calcite-type CrBO3: calculated and measured properties

### Lattice constant c
| source | value | notes |
|---|---|---|
| expt. | 14.23 Å | diffraction |
| PBE+U | 14.59 Å | calculated |
| r²SCAN | 14.28 Å | calculated |
| PBEsol | 14.16 Å | calculated |

### Volume
| source | value | notes |
|---|---|---|
| expt. | 8.59 Å³/atom | diffraction |
| HSE06 | 8.61 Å³/atom | calculated |
| PBE | 8.84 Å³/atom | calculated |
| PBEsol | 8.534 Å³/atom | calculated |
| MACE-MPA-0 (machine-learned potential) | 9.008 Å³/atom | calculated |
| r²SCAN | 8.64 Å³/atom | calculated |
| PBE+U | 9.09 Å³/atom | calculated |
| PET-OMat-S (machine-learned potential) | 9.057 Å³/atom | calculated |
| r²SCANh | 8.59 Å³/atom | calculated |
| LDA | 8.291 Å³/atom | calculated |
| r²SCAN+rVV10 | 8.58 Å³/atom | calculated |
| r²SCAN+U+rVV10 | 8.61 Å³/atom | calculated |
| r²SCAN+U | 8.68 Å³/atom | calculated |

### Lattice constant a
| source | value | notes |
|---|---|---|
| expt. | 4.573 Å | diffraction |
| PBEsol | 4.568 Å | calculated |
| PBE+U | 4.647 Å | calculated |
| r²SCAN | 4.587 Å | calculated |

### Thermal expansion at 300 K
| source | value | notes |
|---|---|---|
| expt. | 6 10⁻⁶/K | powder, 295 to 903 K, high-temperature X-ray diffraction |
| r²SCAN | 4.9 10⁻⁶/K | calculated |
| r²SCAN, quasi-harmonic to first order | 4.8 10⁻⁶/K | calculated |